Calculated properties

Ba2CaCu4O8 [Cmmm, No. 65] was studied in r2SCAN meta-GGA, where its magnitude of e²qQ/h at the Ca site equals 1.68 MHz and its highest zero-field quadrupole resonance frequency of the Ca nuclei equals 0.360 MHz.
Within r2SCAN+U, BaTiF5 [C2/c, No. 15] is found to have a theoretical minimum vertical gap between the valence and conduction bands of 2.35 eV.
La2Ni2Zn3Al [Cm, No. 8] was studied in r2SCAN meta-GGA, where its La 5d electron count per atom (filled states) equals 2.7, its occupied La 5d band center relative to the Fermi level equals -2.51 eV, its La 4f electron count per atom (filled states) equals 0.2, its occupied La 4f band center relative to the Fermi level equals -1.57 eV, its Ni 3d electron count per atom (filled states) equals 8.9 and its occupied Ni 3d band center relative to the Fermi level equals -2.04 eV.
Within r2SCAN meta-GGA, MgMn3Ge2 [P4mm, No. 99] is found to have a bulk modulus B of 68 GPa.
Within r2SCAN meta-GGA, BaCaMgZn [F-43m] is found to have a D(EF) of 0.80 per eV per atom.
YRh3Ge2 [Imma] was studied in r2SCAN meta-GGA, where its ΔHf equals -0.88 eV/atom.
BaGaAsF [P4/nmm, No. 129] was studied in r2SCAN meta-GGA, where its mean atoms-in-molecules (AIM) basin volume for Ba equals 25.6 Å^3, its mean atoms-in-molecules (AIM) basin volume for Ga equals 18.4 Å^3, its mean atoms-in-molecules (AIM) basin volume for As equals 30.4 Å^3 and its mean atoms-in-molecules (AIM) basin volume for F equals 15.5 Å^3.
Gd3TaO7 [C2221] was studied in r2SCAN meta-GGA, where its modulus of elasticity in shear equals 82.2 GPa, its Young's modulus (Y) equals 207 GPa, its Poisson ratio equals 0.26, its calculated density equals 8.37 g/cm3, its B equals 137 GPa and its universal anisotropic index equals 0.38.
K6AtCl5 [C2/m, No. 12] was studied in r2SCAN+rVV10, where its K 3p electron count per atom (filled states) equals 6.0, its barycentre of the filled part of the K 3p band referenced to the valence band edge Ev equals -11.93 eV, its At 6p electron count per atom (filled states) equals 5.7, its barycentre of the filled part of the At 6p band referenced to the valence band edge Ev equals -0.14 eV, its Cl 3p electron count per atom (filled states) equals 5.8 and its barycentre of the filled part of the Cl 3p band referenced to the valence band edge Ev equals -1.42 eV.
The (010) surface of Ba5Mg2 [Ibam, No. 72] (Ba-terminated, with Mg beneath) was studied in r2SCAN meta-GGA, where its outward shift δz of outer Ba atoms with respect to mid-slab equals -0.04 Å.
Holes in In3AlAs4 [P-43m] was studied in r2SCAN + spin-orbit coupling (remark: The undoped crystal's own electrons and holes change the coefficient by 10 μV/K or more up to 10¹⁸ per cm³ at 900 K, and the second set's often at heavier doping and lower temperature too. Those values hang on the gap, and on giving electrons and holes the same relaxation time. r2SCAN usually makes a gap too narrow. HSE06 gives these bands a gap of 0.93 eV), where its Seebeck coefficient at room temperature and a carrier concentration of 1e+18 cm⁻³ equals 491 μV/K, its Seebeck coefficient at room temperature and a carrier concentration of 1e+19 cm⁻³ equals 296 μV/K, its Seebeck coefficient at room temperature and a carrier concentration of 1e+20 cm⁻³ equals 130 μV/K and its Seebeck coefficient at room temperature and a carrier concentration of 1e+21 cm⁻³ equals 46 μV/K.
Within r2SCAN meta-GGA, Au2AgGa [P21/c, No. 14] is found to have a N(EF) with SOC of 0.29 per eV per atom.
The (13-1) surface of NaCaMgAlSi4O12 [C2, No. 5] was studied in r2SCAN meta-GGA, where its E_surf equals 1.36 J/m2.
C12H13F3N2O5 [P1, No. 1] was studied in r2SCAN+rVV10, where its bulk modulus B equals 18 GPa.
CaGa2SiN4 [I-42m, No. 121] was studied in PET-MAD-S 1.6 (machine-learned potential), where its elastic stiffness c44 equals 135.1 GPa, its νH equals 0.289, its vL (polycrystal) equals 7.541 km/s, its transverse elastic wave velocity in the polycrystal equals 4.109 km/s and its Debye temperature derived from elastic moduli equals 600.4 K.
Mg3BN3 [P4/mmm, No. 123] (+3% biaxial strain in the (001) plane) was studied in r2SCAN meta-GGA, where its volume per atom equals 11.2 Å3/atom. In experiments on unstrained Mg3BN3 (P63/mmc), the volume is 12.46 Å³/atom (diffraction).
a cubic CuI(110)/cubic ZnTe(110) heterostructure was studied in r2SCAN+rVV10 with HSE06 band edges, where its ΔEv (CuI relative to ZnTe) equals -0.0671 eV and its ΔEc (CuI relative to ZnTe) equals 0.455 eV.
YPdZnIn [F-43m, No. 216] was studied in r2SCAN meta-GGA, where its partial DOS of Y 4d states at EF per eV and Y atom equals 0.72, its partial DOS of Pd 4d states at EF per eV and Pd atom equals 0.18, its partial DOS of Zn 3d states at EF per eV and Zn atom equals 0.011, its partial DOS of In 5s states at EF per eV and In atom equals 0.022 and its partial DOS of In 5p states at EF per eV and In atom equals 0.36.
Within N12, Ba5Bi2O2 [C2/m, No. 12] is found to have a theoretical energy gap of 0.61 eV.
C4H14Br2N2O [C2/c, No. 15] was studied in r2SCAN+rVV10 shifted to the HSE06 gap, where its refractive index at 589 nm at 39° to the c axis equals 1.67, its RI at 589 nm (along b) equals 1.70 and its n(589 nm) at 19° from the a axis equals 1.72.
Ca2CoSi [R3m, No. 160] was studied in r2SCAN+rVV10, where its d(log moment)/d(log volume) equals 7.15 and its B equals 31.2 GPa.
Within LAK, PdTa2O6 [P42/mnm, No. 136] is found to have an average DOS within approximately ±0.4 eV of the Fermi level of 0.485 states/eV per atom.
Within r2SCAN+U, Sr4CrNb3O12 [Im-3m] is found to have a bulk modulus B of 183 GPa.
Within r2SCAN meta-GGA, CePd3In2 [Pnma, No. 62] is found to have an interband contribution to ε2 at 0.5 eV of 78, an interband contribution to ε2 at 0.75 eV of 44, an interband contribution to ε2 at 1 eV of 32, an interband contribution to ε2 at 1.25 eV of 24, an interband contribution to ε2 at 1.5 eV of 21 and an interband contribution to ε2 at 2 eV of 15.
Within r2SCAN meta-GGA, TiSnO4 [I-4m2, No. 119] (at 300 K) is found to have a lattice thermal conductivity (κl) along [100] of 11 W/(m·K), a phonon thermal conductivity along b of 11 W/(m·K) and a κ_lat (c axis) of 5.5 W/(m·K).
Within r2SCAN+U+rVV10, C6H18N2O10Te2V2 [P21/c, No. 14] is found to have an electron effective mass along c of 31 mₑ and an electron mass parallel to the b-axis of 33 mₑ.
Within r2SCAN meta-GGA, YbSi2O2N2 [P1, No. 1] is found to have a ΔHf of -2.26 eV/atom.
Within GLLB-SC, ordered SrSi0.5Ge0.5H6 [R-3m, No. 166] is found to have a directionally averaged hole effective mass (harmonic mean) of 1.054 mₑ.
KTbS2 [R-3m] was studied in r2SCAN+rVV10, where its minimum terbium–sulfur bond distance d_min equals 2.77 Å and its minimum potassium–sulfur bond distance d_min equals 3.17 Å.
Within BEEF-vdW, TaVAu6 [Cmmm, No. 65] is found to have an average DOS within approximately ±0.2 eV of the Fermi level of 0.732 states/eV per atom, an electron spin polarization in an energy window around EF of 50.94 % and a highest spin moment of any atom of 2.466 Bohr magnetons.
Within HSE06 hybrid DFT, interstitial ruthenium (Ru(i)) in rhombohedral YOF [R-3m, No. 166] is found to have a (+4/+3) CTL above the VBM of 0.15 eV, a (+4/+3) CTL below the CBM of 6.49 eV, a (+3/+2) CTL above the VBM of 1.95 eV, a (+3/+2) CTL below the CBM of 4.69 eV, a (+2/+1) CTL above the VBM of 3.99 eV and a (+2/+1) CTL below the CBM of 2.65 eV.
Within GW (G0W0@HSE06), BaPtTeO6 [P312, No. 149] is found to have a theoretical direct gap Eg,dir of 4.928 eV.